DFT results

CuCaBa (Cmcm) was studied in r2SCAN, where its absolute value of eQV_zz/h at the calcium nucleus equals 1.83 MHz, its highest NQR transition frequency for Ca equals 0.383 MHz, its main component V_zz of the EFG tensor at Cu equals -3.05 ×10²¹ V/m², its EFG asymmetry parameter η at the Cu site equals 0.67, its absolute value of eQV_zz/h at the copper nucleus equals 16.2 MHz and its highest NQR transition frequency for Cu equals 8.69 MHz.
Within HSE06 with spin–orbit coupling, CuPt-ordered Ga2AsP is found to have an intrinsic Seebeck coefficient at 900 K of -320 μV K⁻¹.
Within r2SCAN, CuFeV (Cmcm) is found to have a cell volume per atom of 12.3 A^3/atom.
KLaP4O12 (P21) was studied in r2SCAN, where its peak electromechanical coupling k² of the shear thickness mode equals 1.3 %, its maximum effective transverse piezoelectric coefficient e_31,f equals 0.23 C/m2 and its highest figure of merit for piezoelectric energy harvesting equals 0.84 GPa.
Within r2SCAN, CdCuDy (P-62m) is found to have a reflectivity (450 nm) of 56 %, a reflectivity (550 nm) of 53 %, a reflectivity (633 nm) of 47 % and a reflectivity (650 nm) of 47 %.
Ru3NiCr (P21/m) was studied in r2SCAN, where its E_f equals 0.07 eV/atom.
Within r2SCAN, PdCsH2 (Cmcm) is found to have a luminous transmittance of a 10 nm thick film of 86 %, a hyperbolic bandwidth of 1.54 eV and a mean ε2 over 800–2500 nm (interband only, no Drude term) of 0.03.
Within r2SCAN, RhCo5W2 (Amm2) (remark: metallic, and in good metals electrons carry most of the heat) is found to have a bulk-to-shear modulus ratio of 1.93, a speed of longitudinal sound waves of 5.68 km/s, a sound velocity v_T (shear mode) of 3.14 km/s, an average sound velocity of 3.50 km/s, a T_D of 455 K and a κ_min of 1.3 W/m-K.
Within r2SCAN, Sc2Mg2Fe (I4/mmm) is found to have an optical dielectric constant (real part, 633 nm) of -8.1 and an imaginary part of the dielectric function at 633 nm of 20.
Within PBEsol, Co2ZrEr (P4/mmm) is found to have a cell volume per atom of 16.4 A^3/atom.
Mo2PtNi (Pmm2) was studied in PBEsol, where its speed of sound (shear waves, polycrystal) equals 3.089 km/s and its θ_D^el equals 427.4 K.
Within r2SCAN, Cu2HgMnSe4 (I-42m) is found to have an absolute value of eQV_zz/h at the manganese nucleus of 16.1 MHz, a highest NQR transition frequency for Mn of 4.83 MHz and a main component V_zz of the EFG tensor at Se of 7.73 ×10²¹ V/m².
Pd6ScSi4 (P-6m2) was studied in r2SCAN, where its mean ε2 over 800–2500 nm (interband only, no Drude term) equals 32.
Within r2SCAN+rVV10, In(TeO3)Cl (P21/c) is found to have a main component V_zz of the EFG tensor at In of 9.01 ×10²¹ V/m², an EFG asymmetry parameter η at the In site of 0.98, an absolute value of eQV_zz/h at the indium nucleus of 168 MHz, a highest NQR transition frequency for In of 25.7 MHz, a main component V_zz of the EFG tensor at Te of -48.2 ×10²¹ V/m² and an EFG asymmetry parameter η at the Te site of 0.03.
the (10-11) Ti3ZrSb4 surface (R3) (terminated by TiSb over Sb) was studied in r2SCAN, where its electron work function equals 4.22 eV.
rock-salt ZrN (Fm-3m) was studied in r2SCAN, where its ρ_ph(300 K) along the best-conducting direction (r2SCAN) equals 14.45 micro-ohm cm, its resistivity ratio of the least conductive to the most conductive direction at the r2SCAN level equals 1.00, its r2SCAN electron-phonon resistivity at 77 K in the Ziman approximation equals 1.39 micro-ohm cm, its temperature coefficient of the phonon-limited resistivity at 300 K in r2SCAN equals 0.421 % per K, its r2SCAN Drude scattering time τ at 300 K equals 4.3 fs and its r2SCAN plasma frequency equals 8.90 eV. Experiment gives ZrN (Fm-3m) a plasma energy of 8.07 eV (at room temperature, by spectroscopic ellipsometry, on an epitaxial film).
YLaSe3 (Pnma) was studied in r2SCAN+rVV10, where its effective mass of electrons along the crystallographic b axis equals 0.40 m_0, its m_e* along c equals 0.44 m_0 and its electron m* (∥ a) equals 0.48 m_0.
CrInF4 (C2/c) (T = 300 K) was studied in r2SCAN+U, where its median mean free path of heat-carrying phonons equals 2.0 nm, its median group speed of heat-conducting phonon modes equals 2.4 km/s and its median lifetime of heat-carrying phonons equals 0.66 ps.
InN(10-10) covered by SiTe2(10-10) was studied in r2SCAN+rVV10, where its shortest nearest-neighbour distance across the interface equals 1.74 Å and its interface dipole equals 0.18 eV.
Within r2SCAN+rVV10, RbIn2Sn2Cl7 (Imm2) is found to have an E_f of -1.28 eV/atom.
K5VO4F2 (Amm2) was studied in r2SCAN, where its energy above the convex hull equals 33 meV/atom, its cohesion energy equals 4.36 eV/atom and its density equals 2.56 g/cm3.
Within r2SCAN, Pd4Ti2HfSb4 (I-42m) is found to have an rms vibrational amplitude of hafnium along a single axis at T = 0 K of 0.030 Å, an rms vibrational amplitude of titanium along a single axis at T = 0 K of 0.043 Å, an rms vibrational amplitude of palladium along a single axis at T = 0 K of 0.036 Å and an rms vibrational amplitude of antimony along a single axis at T = 0 K of 0.035 Å.
Within r2SCAN+rVV10, Nb2TaGa2S6 (R32) is found to have an E_f of -1.04 eV/atom.
calcium silicon aluminum oxynitride glass (Si/(Ca+Si+Al) = 0.38, Al/(Ca+Si+Al) = 0.22, N/(N+O) = 0.33) was studied in r2SCAN+rVV10 (remark: a learned potential made the glass), where its density equals 2.91 g/cm3.